According to r²SCAN, CaMnBeP2 (P21/m) has an average volume per atom of 17.8 Å³ per atom.
According to optB88-vdW, YPd2AgGa2 (P-3m1) has an average volume per atom of 18.1 Å³ per atom.
According to OFR2, Zr2Ti2GeSi (P4mm, No. 99) has an average volume per atom of 17.6 Å³ per atom.
Experimentally, TiPd3 (Pm-3m) has a volume of 13.94 Å³/atom (diffraction). According to vdW-DF3-opt2, Ni3Ti-type TiPd3 has an average volume per atom of 14.8 Å³ per atom.
At the PBEsol+D3(BJ) level, BaCa2NP (P4/mmm, No. 123) shows an average volume per atom of 23.0 Å³ per atom.
At the PET-OMAD-S (machine-learned potential) level, Li2CdGeS2Se2 (C2, No. 5) shows an average volume per atom of 22.3 Å³ per atom.
According to r²SCAN, Nb2Pd8As (Immm, No. 71) has an average volume per atom of 15.8 Å³ per atom.
According to r²SCAN+rVV10, SnGeO4 (P-421m, No. 113) has an average volume per atom of 10.6 Å³ per atom.
According to r²SCAN, CaLaGa3S7 (P21, No. 4) has an average volume per atom of 24.0 Å³ per atom.
According to PET-OMAD-S (machine-learned potential), GaAl2N2As (P3m1) has an average volume per atom of 13.9 Å³ per atom.
In experiments on NiRh2Se4 (C2/m), the volume is 17.75 Å³/atom (diffraction). At the r²SCAN level, NiRh2Se4 (Fd-3m) shows an average volume per atom of 18.7 Å³ per atom.
At the r²SCAN level, DyMn4Al8 (I4/mmm, No. 139) shows an average volume per atom of 15.4 Å³ per atom.